Compound  Symmetry  System  Method  Remark  Result  experimental value
CoSbS2  R-3m  -  r2SCAN meta-GGA  -  electric field gradient Vzz at Co 3.21 ×10²¹ V/m²; ηQ(Co) 0.00; Co quadrupolar coupling magnitude 32.6 MHz; highest nuclear quadrupole resonance frequency of cobalt 6.99 MHz; electric field gradient Vzz at Sb 23.1 ×10²¹ V/m²; ηQ(Sb) 0.00  -
NbO (110) on top of cubic LaAlO3 (110)  -  -  r2SCAN+rVV10  -  shortest film–substrate distance 1.83 Å; interface dipole (ID) -0.229 eV  -
YPtSiGe  No. 38  SL with (m, n) = (1, 1)  PET-OMAD-S (machine-learned potential)  -  bulk modulus K 119 GPa  -
In12Ga4Rh2O15  Pmn21  -  r2SCAN meta-GGA  -  formation energy -1.58 eV atom⁻¹  -
chalcostibite CuSbS2  Pnma  +0.5% uniaxial strain along [001]  r2SCAN meta-GGA  -  mean atomic volume 21.1 Å³/atom  unstrained CuSbS2 (Pnma): volume 20.69 Å³/atom (diffraction)
LaPt4In  No. 216  -  r2SCAN meta-GGA  -  imaginary dielectric function ε2 (interband only) at 0.5 eV 46; imaginary dielectric function ε2 (interband only) at 0.75 eV 56; imaginary dielectric function ε2 (interband only) at 1 eV 23; imaginary dielectric function ε2 (interband only) at 1.25 eV 35; imaginary dielectric function ε2 (interband only) at 1.5 eV 24; imaginary dielectric function ε2 (interband only) at 2 eV 29  -
ZrIrBi  F-43m  -  TASK  -  calculated Eg (direct) 0.636 eV  -
Cu(HSeO3)2  P21/c  at 300 K  r2SCAN+rVV10  -  median vg of heat-carrying phonons along the direction of lowest κ 1.5 km/s  -
Sr6Rh5O15  R32  (10-11) surface, ending in O over SrRh, from the bulk band edges  r2SCAN meta-GGA  -  E_vac − E_VBM 3.72 eV  -
TiSn3O8  Immm  Nb on Ti's site  HSE06 hybrid DFT  further charges may be stable  zero-phonon line for hole capture in charge state 0 2.97 eV; relaxation energy E_rel (hole capture, initial charge 0) 0.78 eV; avg. phonon energy (h⁺ capture at q = 0) 82 meV; lower bound on the electron–phonon coupling strength (Huang–Rhys S) for hole capture at defect charge 0 9.6; classical energy barrier for hole capture by multiphonon emission at charge 0 1.54 eV; emission peak energy for radiative hole capture in charge state 0 2.19 eV  -
fcc La  -  -  r2SCAN meta-GGA  -  optical reflectivity R at 450 nm 73 %; optical reflectivity R at 550 nm 73 %; optical reflectivity R at 633 nm 68 %; optical reflectivity R at 650 nm 67 %  -
RaAtBr  No. 62  -  r2SCAN+rVV10  -  electric field gradient Vzz at Ra 5.83 ×10²¹ V/m²; ηQ(Ra) 0.92; electric field gradient Vzz at At -14.6 ×10²¹ V/m²; ηQ(At) 0.10; electric field gradient Vzz at Br 2.84 ×10²¹ V/m²; ηQ(Br) 0.10  -
Ti2MoPb  No. 123  -  r2SCAN meta-GGA  -  total magnetic moment per atom 0.00 Bohr magnetons per atom  -
sapphire (Al2O3)  -  complex of Ga substituting for Al and a vacant Al site (GaAl–VAl)  HSE06 hybrid DFT  Ga_Al–v_Al can rearrange into a lower defect; v_Al can rearrange into a lower defect  pair binding energy for neutral defects (positive means attraction) 0.04 eV  -
LiPaI6  No. 5  -  r2SCAN+rVV10 shifted to the HSE06 gap  -  calculated optical absorption onset relative to Eg 0.26 eV; direct optical absorption onset E_onset at 10 μm⁻¹ 2.84 eV; direct contribution to the absorption coefficient at 589 nm 0.00 per μm; ideal solar cell efficiency for a 0.5 μm thick absorber with direct absorption only 8.5 %  -
FeCo  No. 12  -  r2SCAN meta-GGA  -  bulk resistivity times mean free path along the axis where the product is largest 8.73 ×10⁻¹⁶ Ω m²; transport spin polarization Pt 64 %  -
K2Ge(OH)6  No. 148  -  r2SCAN meta-GGA  -  formation energy -1.44 eV atom⁻¹  -
C15H10Se2  No. 2  -  DFT-LDA  -  calculated Eg (direct) 0.984 eV  -
NbAs1−xPx (x = 0.767)  No. 109  random-alloy phase  r2SCAN meta-GGA  -  mixing enthalpy 6.9 meV/atom; symmetric Margules parameter W 0.077 eV per shared site; D_calc 6.82 g/cm^3; departure of the cell volume from Vegard's law (positive if larger) 0.0 %  -
Pnma TiSi(001) on I41/a CaWO4(112)  -  -  r2SCAN+rVV10  this method failed a lab check: work of separation  ideal work of separation 1.26 J m-2  -
Pd2CoSb  No. 139  -  r2SCAN meta-GGA  -  total magnetic moment per atom 0.00 Bohr magnetons per atom  -
YSc2Ga4  No. 71  -  r2SCAN meta-GGA  -  bulk resistivity times mean free path along the axis where the product is largest 29.1 ×10⁻¹⁶ Ω m²  -
TiN on Cd2SeTe(001)  -  -  r2SCAN meta-GGA  -  interfacial energy 1.25 J m-2  -
CuInHfS3  P21/m  -  r2SCAN meta-GGA  -  In quadrupolar coupling magnitude 44.9 MHz; highest nuclear quadrupole resonance frequency of indium 6.91 MHz; electric field gradient Vzz at Hf -6.48 ×10²¹ V/m²; ηQ(Hf) 0.65; Hf quadrupolar coupling magnitude 528 MHz; highest nuclear quadrupole resonance frequency of hafnium 108 MHz  -